First-principles data

AgCoCl4 in P2/c / r2SCAN+U+rVV10 / effective hole mass for density of states calculations 3.5 m_e / 300 K effective density of valence-band states N_V 1.7e+20 per cm³ / splitting between the top valence band and the next same-spin band 0.09 eV
AgIr5S8 in F-43m / DFT-r2SCAN / color coordinate L* 67 / a* 1 / colour coordinate b* -2 / metric chroma C*_ab 3
a-Fe0.59B0.35Ta0.06 / DFT-r2SCAN (remark: a learned potential made the glass) / density ρ 8.037 g/cm^3 / formation energy relative to the pure elements -0.058 eV atom⁻¹
non-crystalline Ta0.43Al0.23Zr0.18Hf0.16Ox / r2SCAN+rVV10 (remark: a learned potential made the glass; this method failed its lab check; its conductivities tend to be low) / κ_AF at 300 K 0.749 W/mK / thermal diffusivity α at 300 K 0.319 mm²/s
CoNiPt2 in Cmmm / DFT-r2SCAN / reflectance (λ = 450 nm) 62 % / reflectance (λ = 550 nm) 63 % / reflectance (λ = 633 nm) 66 % / reflectance (λ = 650 nm) 66 %
GeSn6C in P3m1 / GFN1-xTB (tight binding) / V/N 27 A^3/atom
langasite-type CTGS / DFT-r2SCAN / single-crystal elastic constant C11 160 GPa / single-crystal elastic constant C12 77.6 GPa / single-crystal elastic constant C13 80.3 GPa / single-crystal elastic constant C33 229 GPa / single-crystal elastic constant C44 31.6 GPa / single-crystal elastic constant C14 -0.6 GPa; vs experiment: C11 = 152 GPa (langasite type, single crystal, 298 K, resonance-antiresonance), C12 = 74.6 GPa (296 K, at constant electric field), C13 = 85.5 GPa (impedance and pulse-echo), C33 = 225.1 GPa (impedance and pulse-echo), C44 = 41.7 GPa (296 K, at constant electric field)
CaSn2S3 in I4/mmm / optB88-vdW / calculated E_g^dir 0.516 eV
K2Cd2SSe2 in C2/m / PET-OMAD-S (machine-learned potential) / G_Hill 8.16 GPa / Hill Young's modulus E_H 21.63 GPa / polycrystalline Poisson's ratio ν (Hill average) 0.325 / polycrystalline longitudinal elastic wave velocity v_l 2.799 km/s / transverse wave speed c_T in a polycrystalline solid 1.425 km/s / Debye temperature Θ_D from the average sound velocity 154.6 K
K2ZnCoF6 in Fm-3m / DFT-HSE06 / maximum magnitude of the atomic-sphere moment μ(Co) 2.65 μB
LaPd3 (110) (Pm-3m)/VTc (110) (Pm-3m) junction / r2SCAN+rVV10 / ideal work of separation 4.19 J/m² / smallest cross-interface atomic separation 2.50 Å / work function difference (LaPd3 minus VTc) -0.65 eV
GaZr4S8 in R-3m / r2SCAN+rVV10 / G 30.0 GPa / Young's modulus (Y) 64.9 GPa / Poisson's coefficient ν 0.08 / density ρ 3.85 g/cm^3 / bulk modulus B 19.1 GPa / universal anisotropy factor A_U 2.6
TaNb2O8 in C2/m / DFT-r2SCAN / B_0 175 GPa
RbDyS2 in R-3m, F_S center / DFT-HSE06 (remark: 4f levels left out) / donor level (0/+) above E_v 3.13 eV / donor level (0/+) below E_c 0.06 eV
ScMg5Ga6 in Immm / DFT-r2SCAN / 3d-projected local density of states at the Fermi level per eV per scandium atom 0.82 / 4s-projected local density of states at the Fermi level per eV per gallium atom 0.072 / 4p-projected local density of states at the Fermi level per eV per gallium atom 0.37
La4AsN2 in Cmcm / DFT-r2SCAN / magnitude of C_Q(N) 0.766 MHz / position of the highest-frequency peak in the nitrogen NQR spectrum 0.586 MHz
beryllium telluride (BeTe) in F-43m, p-type transport / r2SCAN + SOC / Seebeck coefficient (1e+18 cm⁻³ doping, 600 K) 535 uV/K / Seebeck coefficient (1e+19 cm⁻³ doping, 600 K) 338 uV/K / Seebeck coefficient (1e+20 cm⁻³ doping, 600 K) 160 uV/K / Seebeck coefficient (1e+21 cm⁻³ doping, 600 K) 55 uV/K
ThFeH6 in R-3m / DFT-r2SCAN / convex hull distance ΔE_hull 0.0 meV atom⁻¹ / atomisation energy per atom 3.50 eV atom⁻¹ / density ρ 7.88 g/cm^3 / formation energy with SOC -0.419 eV atom⁻¹
ScPd2In4 in P4/mmm / DFT-r2SCAN / avg. Bader charge (Sc) 1.43 e / avg. Bader charge (Pd) -0.97 e / avg. Bader charge (In) 0.13 e
Fe(C4H4N8)(SCN)2·2H2O in P-1 / r2SCAN+rVV10 / dE_g/dP -5.7 meV/GPa / calculated dE_g/d ln V 0.09 eV / calculated logarithmic volume derivative of the minimum direct bandgap -0.25 eV / bulk modulus B 15.1 GPa
SiTeS in I212121 / PET-OMAD-S (machine-learned potential) / Debye temperature Θ_D from the average sound velocity 223.8 K
BaAlCl5 in C2/c / r2SCAN+rVV10 / energy spacing of the two uppermost valence bands 0.00 eV
NaC2O2 in P21/c / DFT-r2SCAN / G 18 GPa / Young's modulus (Y) 46 GPa
BeTe (111)B (F-43m)/SrIn2P2 (0001) (P63/mmc) junction / r2SCAN+rVV10 / ideal work of separation 0.852 J/m² / smallest cross-interface atomic separation 2.15 Å / interfacial dipole 0.425 eV